Calculated properties

| formula | space group | system | functional | remark | result | experimental value |
|---|---|---|---|---|---|---|
| intermetallic SrCaAu$_2$Ga$_2$ | P$\bar{3}$m1 | - | r²SCAN | - | elastic modulus c$_{11}$ 127 GPa; elastic modulus c$_{12}$ 55.6 GPa; elastic modulus c$_{13}$ 41.2 GPa; elastic modulus c$_{33}$ 59.1 GPa; elastic modulus c$_{44}$ 26.6 GPa; elastic modulus c$_{14}$ 1.5 GPa | - |
| RhPtCu2 | P4/mmm | - | BEEF-vdW | - | density of electronic states g(E) within roughly 0.4 eV on either side of the Fermi level 1.358 states/eV per atom | - |
| In$_2$SbP | Cm | - | r2SCAN+rVV10 | - | effective hole mass parallel to b 0.079 mₑ; hole effective mass at 24° from the normal to the ab plane 0.49 mₑ; m$_h$* along [10$\bar{1}$] 3.2 mₑ | - |
| A15 V3Pd | Pm-3n | Hf substituting for Pd, 1 in 8 | HSE | - | density of electronic states g(E) within roughly 0.4 eV on either side of the Fermi level 0.729 states/eV per atom | - |
| HBr3 | P21/m | - | rev-vdW-DF2 | - | average first-shell bond length around the Br site 2.055 Å | - |
| titanium arsenide TiAs | P6$_3$/mmc | spin-unpolarized | r²SCAN | - | D$_{calc}$ 5.90 g cm⁻³; cohesive energy of the solid 4.84 eV atom⁻¹; Fermi-level density of states 0.468 per eV per atom | - |
| monolayer α-In2Se3 (tetrahedral In down) on TaN(110) | - | - | r2SCAN+rVV10 with HSE06 band edges | the sheet didn't stay whole; this method failed a lab check: a barrier's change between two contacts, against spectra | Schottky barrier height for electrons 0.527 eV; Schottky barrier height for holes 1.011 eV | - |
| Y2MnRu3 | R-3m | - | r²SCAN | - | electronic density of states at the Fermi level N(E$_F$) 0.78 per eV per atom | - |
| C49 TiSi2 | Cmcm | - | r²SCAN | - | plasma frequency 3.3 eV; rms electron speed at E$_F$ 0.49 ×10⁶ m/s; Allen–Dynes logarithmically averaged phonon energy 32 meV; λ-weighted rms phonon frequency √⟨ω²⟩ 36 meV; product λ⟨ω²⟩ of electron-phonon coupling strength and mean-square phonon energy 270 meV²; λ-weighted median phonon energy 36 meV | TiSi2 (Fddd): plasma energy 4.2 eV (Drude fit to optical constants) |
| titanium vanadium ruthenium silicide TiVRu$_2$Si$_4$ | P4/mmm | - | GGA-PBEsol | without LO-TO splitting | highest Γ-point phonon frequency 380 1/cm | - |
| chromium iron arsenide CrFe$_3$As$_3$ | P2$_1$/m | - | r2SCAN+rVV10 | - | average volume per atom 17 A^3/atom | - |
| Sc$_2$SiS | R$\bar{3}$m | T/K = 300 | r²SCAN | - | ω at 50% κ$_{ph}$ accumulation 133 1/cm; ω at 90% κ$_{ph}$ accumulation 217 1/cm | - |